Na12Sn2Te3 (P-3m1); r2SCAN; density 2.76 g/cm³; cohesive energy 2.21 eV/atom; states at Fermi level 0.291 per eV per atom
TlPbBr2Cl (Cmcm); r2SCAN+rVV10; density 6.18 g/cm³; energy above competing phases 19 meV/atom; cohesive energy 3.08 eV/atom
BeGeO3 (Cc); r2SCAN; formation energy -2.19 eV/atom
4H-Ag (P6_3/mmc), -3% equibiaxial strain in (0001); PBE (remark: doubtful); energy relative to the unstrained cell 19.68 meV/atom
LiCaAl2 (R-3m); PBEsol with the coupling to phonons; Sommerfeld coefficient γ 6.15 mJ/(mol K²)
rocksalt ZrN, -3% biaxial strain parallel to (001), zero out-of-plane strain; PBEsol; lowest optical phonon at the zone centre (negative if imaginary) 500.0 cm⁻¹; resistivity from phonons at 300 K (in the basal plane) 8.112 μΩ cm; resistivity from phonons at 300 K (along c) 11.23 μΩ cm; electron-phonon coupling constant λ 0.635; electrons' mean free path at 300 K 7.412 nm [experiment: unstrained ZrN (Fm-3m): electron–phonon coupling constant 0.67; unstrained ZrN (cubic (A1), Fm-3m): resistivity 13.6 μΩ cm]
Ta2Se (P4/nmm); r2SCAN+rVV10; density 12.94 g/cm³; energy above competing phases -4 meV/atom; cohesive energy 7.00 eV/atom; states at Fermi level 0.62 per eV per atom
2H-SiGe, +2.4% equibiaxial strain in (0001); r2SCAN; computed smallest direct gap 0.346 eV
Mn2SbTe (I-42d); r2SCAN; magnetic moment 2.25 μB/atom
MgZnTaN3 (C2/m); HSE06; volume 10.4 Å³/atom
CsNiBr3 (P6_3/mmc); r2SCAN+U+rVV10; density 4.78 g/cm³; energy above competing phases -47 meV/atom
Na2Te (Fm-3m), at 2 GPa; PBEsol; electron effective mass 0.21 m_e
RhCuAl2 (P3m1); r2SCAN; lowest optical phonon at the zone centre (negative if imaginary) 91.88 cm⁻¹
MgCd (Pmma); r2SCAN; density 5.44 g/cm³; energy above competing phases -19 meV/atom; cohesive energy 1.50 eV/atom; states at Fermi level 0.27 per eV per atom
CsKCd2Cl6 (Fm-3m); r2SCAN+rVV10; volume 27.9 Å³/atom
ε-Ti2N (P4_2/mnm); PBEsol; volume 12.0 Å³/atom [experiment: volume 12.37 Å³/atom (diffraction)]
Ga4AlP5 (R3m); PBEsol; hole mass (harmonic mean over directions) 0.231 m_e; shear modulus (Hill average) 51.63 GPa; Young's modulus (Hill average) 128.9 GPa; elastic constant C11 163.6 GPa; elastic constant C12 51.33 GPa
CaLa2Bi2Te3 (I4/mmm); r2SCAN; density 6.99 g/cm³; energy above competing phases 41 meV/atom; cohesive energy 4.17 eV/atom; states at Fermi level 0.07 per eV per atom
Ti4GaAlN2 (P-6m2); r2SCAN; logarithmic mean energy of the phonons that couple in r2SCAN 31.2 meV; product of λ and the phonons' mean square energy in r2SCAN 467 meV²
Sc3B3C7 (Pm); PBE; volume 9.0 Å³/atom
CuAu-I GaAlAs2, uniaxial strain ε = +0.8% along [001]; PBEsol; longitudinal speed of sound in a polycrystal 5.275 km/s; transverse speed of sound in a polycrystal 3.030 km/s; elastic Debye temperature 353.1 K
In3BSb4 (P-43m); PET-OMAD-S (machine-learned potential); shear modulus (Hill average) 22.74 GPa; Young's modulus (Hill average) 59.49 GPa; elastic constant C11 72.89 GPa; elastic constant C12 41.03 GPa; elastic constant C44 28.87 GPa; Poisson's ratio (Hill average) 0.308
Pb3Sb2Te6 (P2/m); derived from perturbation theory for the dielectric response (r2SCAN); largest principal refractive index 5.13; mean Born charge of Pb 5.57 e
Na4Ti3OsO12 (Pc), spin polarisation off; r2SCAN; density 4.68 g/cm³; cohesive energy 5.37 eV/atom
PbThTe (I4/mmm); PBEsol; volume 29.6 Å³/atom
RbPbIBr2 (P4/mbm); r2SCAN+rVV10; density 4.78 g/cm³; energy above competing phases 41 meV/atom; cohesive energy 2.98 eV/atom
K3FeO4 (Fmm2); r2SCAN+U; largest atomic moment 2.33 μB; magnetisation 0.00 T; lead of parallel spins over the best other order -6.1 meV per magnetic atom
Heusler LiPd2Ge (Fm-3m); r2SCAN; magnetic moment 0.00 μB/atom
Al2Si2O5(OH)4 (P1); r2SCAN+rVV10; density 2.65 g/cm³; energy above competing phases 10 meV/atom; cohesive energy 5.53 eV/atom [experiment: density 2.6 g/cm³ (kaolinite)]
Mn2SnO6 (C2/m); r2SCAN+U; largest atomic moment 2.69 μB; magnetisation 0.71 T; lead of parallel spins over the best other order -0.1 meV per magnetic atom
Na2CuBe3P3 (P-6m2); r2SCAN+rVV10; density 2.69 g/cm³; cohesive energy 3.61 eV/atom
Ni2Ga3 (P-3m1), -1% equibiaxial strain in (0001); PBEsol; lattice constant a 3.964 Å; lattice constant c 4.886 Å; density 8.157 g/cm³; mean distance to the nearest neighbour 2.408 Å; shortest distance from Ga to its first shell of neighbours 2.393 Å; longest distance from Ga to its first shell of neighbours 2.885 Å [experiment: unstrained Ni2Ga3 (D5_13, P-3m1): a = 4.05, c = 4.89 Å]